Computed values

r²SCAN run on Ag4Zn8Ge (Pmm2) finished: unscreened Drude plasma frequency ħω_p = 6.66 eV, smallest principal value of unscreened ħω_p = 5.34 eV, first (lowest) plasmon energy = 10.70 eV, plasmonic quality factor −ε_1/ε_2 at 633 nm = 1.0, absorptance averaged over the solar spectrum in the opaque limit = 21 %, visible light transmittance of a 10 nm film = 21 %
r2SCAN+rVV10 run on ordered Hg₀.₅Cd₀.₅Cl (R-3m, No. 166) finished: m_e* (∥ ab) = 0.44 m_e, electron mass parallel to the c-axis = 0.36 m_e
r2SCAN+D3(BJ) run on C2H18CdN2O12S2 (P-1), at 0.5 GPa finished: volume = 9 Å³/atom [measured: C2H18CdN2O12S2 (P-1) at ambient pressure: volume = 9.09 Å³/atom (293 K, diffraction)]
rVV10 run on ZrVI₆ (P-31m, No. 162), under 4 GPa pressure (remark: not the ground state) finished: lowest ω_opt(Γ) (< 0 if imaginary) = 62.93 cm⁻¹
r2SCAN+U+rVV10 run on (NH₄)₂CrF₅·6H₂O (P-3c1, No. 165) finished: mean Bader charge on nitrogen atoms = -1.25 e, mean Bader charge on hydrogen atoms = 0.61 e, mean Bader charge on chromium atoms = 1.97 e, mean Bader charge on oxygen atoms = -1.28 e, mean Bader charge on fluorine atoms = -0.80 e
PET-OMat-S (machine-learned potential) run on LiNbPtZn (F-43m, No. 216) finished: volume = 15 Å³/atom
r²SCAN run on ScPd3Sn2 (Cmmm), 119Sn Mössbauer spectrum finished: average Mössbauer isomer shift (IS) referenced to CaSnO₃ or SnO₂ = 1.98 mm/s
GGA-PBEsol run on Cd₃Zn₂S₃Te₂ (Cm, No. 8) finished: calculated direct band gap = 0.544 eV
r²SCAN run on ordered Ba₂Mg₀.₅Zn₀.₅ (P4/mmm, No. 123) finished: imaginary part of the dielectric constant due to interband transitions at 0.5 eV = 43, imaginary part of the dielectric constant due to interband transitions at 0.75 eV = 28, imaginary part of the dielectric constant due to interband transitions at 1 eV = 24, imaginary part of the dielectric constant due to interband transitions at 1.25 eV = 21, imaginary part of the dielectric constant due to interband transitions at 1.5 eV = 17, imaginary part of the dielectric constant due to interband transitions at 2 eV = 7.3
HSE run on Sc₂VC₂ (C2/c, No. 15), (010) surface, 9.7-Å-thick slab finished: calculated band gap = 0.0 eV
r2SCAN+U run on K₃Ag₂CrF₉ (P-3m1, No. 164) finished: mean Bader charge on potassium atoms = 0.91 e, mean Bader charge on silver atoms = 1.04 e, mean Bader charge on chromium atoms = 2.03 e, mean Bader charge on fluorine atoms = -0.76 e
r2SCAN+rVV10 run on TiSi₂(010) [Cmcm]/SmRh(100) [Pm-3m] interface finished: separation work = 5.17 J m⁻², shortest distance across the interface = 2.37 Å, Φ(TiSi₂) − Φ(SmRh) = 1.11 eV